DFT results

Task: estimate the DFT (r2SCAN) result for CoPt6Cu (P4/mmm).
Answer: net moment 0.0 μB per atom
Measurements on CoPt6Cu (alloy, Pm-3m) find a saturation moment per atom of 0.35 μB (5 K, SQUID magnetization at 5 T).

Q: What does r2SCAN+rVV10 give for Sn3P4 (P-43m)?
A: The net moment is 0.0 μB per atom.

Q: What does r2SCAN+U give for PbNi19O20 (P4/nmm)?
A: The net moment is 0.0 μB per atom.

Q: What does r2SCAN+rVV10 give for Fr2NpS4 (I4/mmm)?
A: The net moment is 0.0 μB per atom.

Task: estimate the r2SCAN+rVV10 result for NiFeAl2S5 (C2/m).
Answer: net moment 0.0 μB per atom

Q: What does DFT (r2SCAN) give for Sc3Fe8Al (R3m)?
A: The net moment is 0.0 μB per atom.

Q: What does DFT (r2SCAN) give for Ca2LaNiPt8 (R-3m)?
A: The net moment is 0.0 μB per atom.

Q: What does r2SCAN+U give for Sr3CrSn2O9 (C2/m)?
A: The net moment is 0.0 μB per atom.

Task: estimate the MS1 result for Co2NiPd (P4/nmm).
Answer: net moment 1.2 μB per atom

Q: What does DFT (r2SCAN) give for Ti2ZnN (P63/mmc)?
A: The net moment is 0.0 μB per atom.

Q: What does DFT (r2SCAN) give for Cr5B3 (I4/mcm)?
A: The net moment is 0.0 μB per atom.

Task: estimate the B3LYP result for PbCu16Al16Te15S16 (P1).
Answer: net moment 0.0 μB per atom